Crystal & Symmetry & System & Theory & Remark & Result & expt. \\
\hline
SrCaMgSbAs & Cmc21, no. 36 & point defect Ni_Mg, at the chemical potential limit most favorable to the defect & r2SCAN+rVV10 with HSE06 band edges & - & formation energy with Fermi level at valence band top (charge +3) 2.02 eV; formation energy with Fermi level at valence band top (charge +2) 1.51 eV; formation energy with Fermi level at valence band top (charge +1) 1.25 eV; formation energy with Fermi level at valence band top (charge 0) 1.30 eV; formation energy with Fermi level at valence band top (charge -1) 2.11 eV; formation energy with Fermi level at valence band top (charge -2) 3.74 eV & - \\
a-Al0.63Y0.37O1.5 & - & - & r2SCAN & a learned potential made the glass & static dielectric constant 13.477 & - \\
Ba2InAsS5 & Cmc21 & - & r2SCAN & - & refractive indices for light polarised (along a) 2.833; refractive indices for light polarised (along b) 2.402; refractive indices for light polarised (along c) 2.447 & - \\
CdZn2S3 & Cc, no. 9 & 600 K & r2SCAN & - & lattice thermal conductivity (a) 4.7 W/(m K); lattice thermal conductivity (b) 4.1 W/(m K); lattice thermal conductivity (c) 4.6 W/(m K) & - \\
CsDyZnSe3 & Cmcm, no. 63 & 600 K & r2SCAN+rVV10 & - & lattice thermal conductivity (a) 1.2 W/(m K); lattice thermal conductivity (b) 0.35 W/(m K); lattice thermal conductivity (c) 0.73 W/(m K) & - \\
LiDyRhSb & F-43m, no. 216 & - & r2SCAN & - & formation energy -0.94 eV per atom & - \\
CdAl4As4S & R3m, no. 160 & - & r2SCAN & - & largest longitudinal e 0.12 C/m²; largest longitudinal d 0.8 pC/N; largest shear d 1.0 pC/N; size of hydrostatic d 0.7 pC/N; largest longitudinal g 9.2 mV m/N; largest thickness coupling k2 0.1 % & - \\
Y4GaTe2Se & P2/m, no. 10 & - & r2SCAN+rVV10 & - & states at the Fermi level 0.35 per eV per atom & - \\
bismuth oxyselenide (Bi2O2Se) & I4/mmm, no. 139 & - & HSE06 & - & formation energy -0.90 eV per atom & formation enthalpy = -437.7 kJ/mol (298 K, temperature dependence of measured decomposition pressure) \\
VCoRuRh & Pmmm, no. 47 & - & r2SCAN & - & mean field temperature 362 K; magnon bandwidth 263 meV; fastest magnon speed 51 km/s & - \\
IrF2I2 & Cmmm, no. 65 & - & r2SCAN & - & density of states within about 0.4 eV of the Fermi level 0.281 states/eV per atom & - \\
V3Ru2Rh & P4/mmm, no. 123 & - & r2SCAN & - & absorption of a small sphere in water (400 to 700 nm) 8.9 μm²/μm³; absorption of a small sphere in water (700 to 1350 nm) 4.1 μm²/μm³ & - \\
Rb2K2OCl2 & I4/mmm, no. 139 & - & r2SCAN+rVV10 & - & field gradient Vzz (Rb) -10.5 ×10²¹ V/m²; field gradient's asymmetry (Rb) 0.00; quadrupole coupling size (Rb) 33.8 MHz; highest NQR line (Rb) 16.9 MHz; field gradient Vzz (K) -10.0 ×10²¹ V/m²; field gradient's asymmetry (K) 0.11 & - \\
FrRaNbS4 & P21/m & - & r2SCAN+rVV10 & - & energy above hull 0.0 meV/atom; density 4.82 g/cm³; formation energy with spin-orbit coupling -1.659 eV/atom & - \\
gallium phosphide (GaP) & - & (N_P + N_P) complex & HSE06 & at or just beyond a band edge in HSE06 & transition level above valence band (-1/-2) 2.23 eV; transition level below conduction band (-1/-2) 0.01 eV & - \\
CsKCu2I4 & I222 & - & HSE06 & - & theoretical band gap 3.73 eV & - \\
InGaMo2O8 & P-3m1, no. 164 & - & BLYP & without LO-TO splitting & highest zone-center phonon frequency 937 cm⁻¹ & - \\
Tl2Hg2PdCl8 & C2/m & holes & r2SCAN + spin-orbit coupling & The holes are so heavy that they may hop rather than move in bands, which the calculation assumes & Seebeck coefficient at 300 K (doping 1e+18 per cm³) 711 μV/K; Seebeck coefficient at 300 K (doping 1e+19 per cm³) 512 μV/K; Seebeck coefficient at 300 K (doping 1e+20 per cm³) 315 μV/K; Seebeck coefficient at 300 K (doping 1e+21 per cm³) 122 μV/K & - \\
Mg2Si(111)/BaS3(101) heterojunction & - & - & r2SCAN+rVV10 with HSE06 band edges & - & valence offset (film less substrate) 1.18 eV; conduction offset (film less substrate) -0.737 eV & - \\
AgHgBrF2 & P21/m, no. 11 & - & HSE06 & - & theoretical least direct gap 1.92 eV; theoretical band gap with spin-orbit coupling 1.71 eV; theoretical least direct gap with spin-orbit coupling 1.87 eV & - \\
SrCaAl4O8 & Imm2, no. 44 & - & HSE06 & - & theoretical least direct gap 6.34 eV; theoretical band gap with spin-orbit coupling 6.04 eV & - \\
Co3Ni2Ir6 & P-1 & - & r2SCAN & - & net magnetic moment 0.00 μB per atom & - \\
TiNbPdZn & P4mm & - & r2SCAN & - & states at the Fermi level per eV per atom of its element (Ti 3d) 1.20; states at the Fermi level per eV per atom of its element (Nb 4d) 1.09; states at the Fermi level per eV per atom of its element (Pd 4d) 0.16; states at the Fermi level per eV per atom of its element (Zn 3d) 0.014 & - \\
potassium nonahydridorhenate (K2ReH9) & P-62m, no. 189 & - & r2SCAN & - & rms displacement at 298 K (K, c) 0.162 Å; rms displacement at 298 K (K, perpendicular to c) 0.166 Å; rms displacement at 298 K (Re, c) 0.124 Å; rms displacement at 298 K (Re, perpendicular to c) 0.128 Å; rms displacement at 298 K (H, c) 0.196 Å; rms displacement at 298 K (H, perpendicular to c) 0.213 Å & - \\
C12H12O4 & C2/m, no. 12 & - & PET-OMat-S+D3(BJ) (machine-learned potential) & doubtful: it relaxed to a cell whose proportions differ from the given one's by over 8% & volume 9.0 Å³ per atom & volume = 9.20 Å³/atom (293 K, diffraction) \\
AgZn15 & P-6m2, no. 187 & - & r2SCAN & - & states at the Fermi level per eV per atom of its element (Ag 4d) 0.022; states at the Fermi level per eV per atom of its element (Zn 3d) 0.004 & - \\
(010) Be2PN3 surface & Cmc21, no. 36 & Be2PN3-terminated, with Be2PN3 beneath & r2SCAN & - & filled surface states above valence top 0.35 eV; empty surface states below conduction bottom 1.77 eV; tensile surface stress averaged over directions -0.9 N/m & - \\
Ba2CeThN4 & P2/m, no. 10 & - & r2SCAN & - & electrons per atom (filled shells, Th 6d) 1.9; band centre from the valence band top (filled shells, Th 6d) -2.03 eV; electrons per atom (filled shells, Th 5f) 0.6; band centre from the valence band top (filled shells, Th 5f) -1.20 eV; electrons per atom (filled shells, N 2p) 4.2; band centre from the valence band top (filled shells, N 2p) -1.43 eV & - \\
Al2Se2S & C2/m, no. 12 & - & r2SCAN+rVV10 & - & field gradient Vzz (S) 3.31 ×10²¹ V/m²; field gradient's asymmetry (S) 0.91; quadrupole coupling size (S) 5.56 MHz; highest NQR line (S) 3.14 MHz & - \\
MoSi2-type OsAl2 & - & share: 10 & HSE06 with 10% exact exchange & - & band gap by HSE06 with 10% exact exchange 0.56 eV & - \\
HfSn2Se6 & C2/m & - & r2SCAN+D3(BJ) & - & volume 26.2 Å³ per atom & - \\
Cs2HgFeBr6 & I4/mmm, no. 139 & - & r2SCAN+U+rVV10 & - & formation energy -1.25 eV per atom & - \\